Within the RPA on the volume (on PBEsol's orbitals), sodium indium double tungstate [P2/c, No. 13] is found to have an equilibrium volume V_0 within the random phase approximation (RPA) of 12.29 Å³/atom. In the lab, it shows a volume of 12.27 Å³/atom (diffraction).
Within the RPA on the volume (on r2SCAN's orbitals), MgGaF5 [C222_1, No. 20] is found to have an equilibrium volume V_0 within the random phase approximation (RPA) of 10.93 Å³/atom.
Rb2KAlO3 [Cmme, No. 67] was studied in the RPA on the volume (on r2SCAN's orbitals), where its equilibrium volume V_0 within the random phase approximation (RPA) equals 18.09 Å³/atom.
ThPt3 [P6_3/mmc, No. 194] was studied in the RPA on the volume (on r2SCAN's orbitals), where its equilibrium volume V_0 within the random phase approximation (RPA) equals 18.66 Å³/atom.